* wurtzite gallium(III) nitride, substitutional P impurity at the N site neighboring a substitutional P impurity at the N site: DFT-HSE06 association energy (energy cost of separating the pair) for P(N)⁺ + P(N)⁺ -> (P(N)-P(N))²⁺ 1.34 eV, association energy (energy cost of separating the pair) for P(N)⁰ + P(N)⁰ -> (P(N)-P(N))⁰ -0.02 eV
* Ce6Mg23P [Fm-3m, no. 225]: DFT-r2SCAN shear elastic modulus 25.4 GPa, Young's modulus 62.9 GPa, Poisson's ratio 0.24, density 3.09 g/cm^3, inverse volume compressibility 40.0 GPa, elastic anisotropy (universal index) 0.37
* Th2GeBr2 [R-3m, no. 166]: DFT-r2SCAN intermediate-to-maximum principal plasma frequency ratio 1, flat-surface solar absorptance 63 %, visible light transmission (VLT) at 10 nm film thickness 63 %, localized surface plasmon resonance quality factor −ε_1/ε_2 at 633 nm 0.00, spectral reflectance at 633 nm 23 %, reflectance contrast between polarisations at 633 nm 22 points
* Ce6IrO12 [R-3, no. 148]: DFT-PBEsol heat of formation -3.06 eV/atom
* copper magnesium tin selenide [P-42m, no. 111], electrons: HSE06 + SOC maximum S²σ/τ at 300 K 2.0 ×10¹⁰ W/(m K² s), maximum S²σ/τ at 600 K 7.0 ×10¹⁰ W/(m K² s), maximum S²σ/τ at 900 K 14 ×10¹⁰ W/(m K² s)
* lautite (CuAsS): PET-OMAD-S (machine-learned potential) cell volume per atom 18.9 A^3/atom [experimental value: volume = 19.37 Å³/atom (diffraction)]
* arsenic(III) selenide [P-3m1, no. 164], under 4 GPa: LDA+SOC computed E_g 0.18 eV [experimental value: As2Se3 (amorphous) at ambient pressure: optical gap = 1.8 eV (300 K, optical absorption)]
* NiPdS4 [C2/c, no. 15]: r²SCAN+rVV10 K/G 1.74, longitudinal speed of sound 4.55 km/s, transverse wave speed c_T 2.60 km/s, v_m 2.88 km/s, θ_D 326 K, minimum lattice thermal conductivity κ_min 0.78 W m⁻¹ K⁻¹
* Ag2CdSnSe2S2 [Fmm2, no. 42], Sn vacancy: r²SCAN+rVV10 with HSE06 band edges double donor level (2+/+) above E_v 0.33 eV, double donor level (2+/+) below E_c 0.58 eV, donor level (+/0) above E_v 0.63 eV, donor level (+/0) below E_c 0.28 eV
* chalcocyanite (copper sulphate): DFT-r2SCAN heat of formation -1.22 eV/atom [experimental value: formation enthalpy = -184.36 kcal/mol (chalcocyanite)]
* Ba2TeI2 [P-3m1]: r²SCAN+rVV10 electric field gradient (EFG) V_zz at iodine nuclei -1.50 ×10²¹ V/m², I quadrupolar asymmetry parameter η_Q 0.00, modulus of the iodine nuclear quadrupole coupling e²Qq/h 25.0 MHz, highest I NQR frequency 7.49 MHz
* Sr3Al2Ge2 [Immm], dilute B solute on Ge's site: DFT-r2SCAN (remark: with a chemical potential of -1.37 eV for the replaced atom) dissolution energy from the elemental solute 1.11 eV
* Ga2S5 [C2/m]: DFT-HSE06 computed min. direct gap 2.56 eV, computed E_gap with SO coupling 2.13 eV
* VReBe4 [F-43m], (311) surface: DFT-r2SCAN surface energy γ 3.58 J/m^2
* a-Ge0.84Al0.16O1.92: r²SCAN+rVV10 (remark: a learned potential made the glass) harmonic lattice specific heat C_V at 500 K 0.646 kJ/(kg K), harmonic lattice specific heat C_V at 600 K 0.676 kJ/(kg K)
* MgCa3O4 [P-43m, no. 215], with the lattice vectors of MgCd3O4: DFT-HSE06 computed E_g 4.63 eV
* cobalt monogermanide [P6/mmm, no. 191]: DFT-r2SCAN electric field gradient (EFG) V_zz at cobalt nuclei -4.07 ×10²¹ V/m², Co quadrupolar asymmetry parameter η_Q 0.84, modulus of the cobalt nuclear quadrupole coupling e²Qq/h 41.3 MHz, highest Co NQR frequency 8.19 MHz
* ZrCo2As2 [I4/mmm, no. 139], with the lattice vectors of ZrCo2P2: DFT (LDA) DOS within ~0.2 eV of E_F 0.501 states/eV per atom, spin polarization near the Fermi level -17.14 %, largest local magnetic moment (spin contribution) 0.494 μB
* Pd2Cu2Zn3 [C2/m]: DFT-r2SCAN interband ε_2 at 3 eV 5.7, interband ε_2 at 5 eV 6.5
* (11-23) Y2MnIr3 surface [P63/mmc, no. 194]: DFT-r2SCAN surface energy γ 1.93 J/m^2
* Ba2ZnSb2 [Ibam, no. 72]: DFT-HSE06 lattice contribution to the a-axis thermal conductivity at 300 K (HSE06 + BTE) 1.35 W m⁻¹ K⁻¹, κ_L along b at 300 K (BTE, HSE06) 1.12 W m⁻¹ K⁻¹, c-axis lattice thermal conductivity at 300 K from the Boltzmann transport equation with HSE06 1.55 W m⁻¹ K⁻¹, phonon mean free path at which the normalized cumulative κ_L reaches 0.5 (BTE with HSE06, T = 300 K) 20.2 nm, isotopically pure mean κ_L at 300 K (HSE06, BTE) 1.35 W m⁻¹ K⁻¹, HSE06-BTE ratio of four-phonon to total scattering for heat-conducting modes at T = 300 K 7.0 %
* CaZnSnAs2 [Cmc21]: DFT-r2SCAN stiffness coefficient c44 21.6 GPa, stiffness coefficient c55 22.7 GPa, stiffness coefficient c66 36.0 GPa
* CuAlZrS4 [Imma, no. 74]: DFT-r2SCAN stiffness coefficient c11 154 GPa, stiffness coefficient c12 45.2 GPa, stiffness coefficient c13 74.9 GPa, stiffness coefficient c22 165 GPa, stiffness coefficient c23 64.6 GPa, stiffness coefficient c33 120 GPa
* CaCuAuP [P4/nmm, no. 129]: DFT-r2SCAN mean Bader charge on calcium atoms 1.44 e, mean Bader charge on copper atoms 0.20 e, mean Bader charge on gold atoms -0.44 e, mean Bader charge on phosphorus atoms -1.19 e
* Ba2BiInSe5 [Cmc21], Sn on In's site: DFT-HSE06 donor level (+/0) above E_v 1.43 eV, donor level (+/0) below E_c 0.35 eV, acceptor level (0/-) above E_v 1.46 eV, acceptor level (0/-) below E_c 0.32 eV
* ZrP2O6F2 [P-3m1, no. 164]: SevenNet-l3i5+D3(BJ) (machine-learned potential) bulk modulus B 35 GPa
* Na2Ag2USe4 [C2/m]: DFT-r2SCAN cell volume per atom 25.0 A^3/atom
* film of VPd2 on Si(100): DFT-r2SCAN interfacial energy γ -0.78 J/m^2
* xieite (iron(II) chromite): r²SCAN+U heat of formation -2.05 eV/atom [experimental value: FeCr2O4 (Fd-3m): formation enthalpy = -1407.2 kJ/mol]
* Na5Nd4Si4O16F [I-4, no. 82], substitutional S impurity at the F site: r²SCAN with HSE06 band edges (remark: further charges may be stable; 4f levels left out) transition level (3+/+) above E_v 1.48 eV, transition level (3+/+) below E_c 4.85 eV, transition level (+/-) above E_v 2.35 eV, transition level (+/-) below E_c 3.98 eV
* NbMoAl6 [P4/mmm, no. 123]: HSEsol cell volume per atom 15.0 A^3/atom
* amorphous Hf52Zr39La9 oxide: r²SCAN+rVV10 (remark: a learned potential made the glass) density 7.60 g/cm^3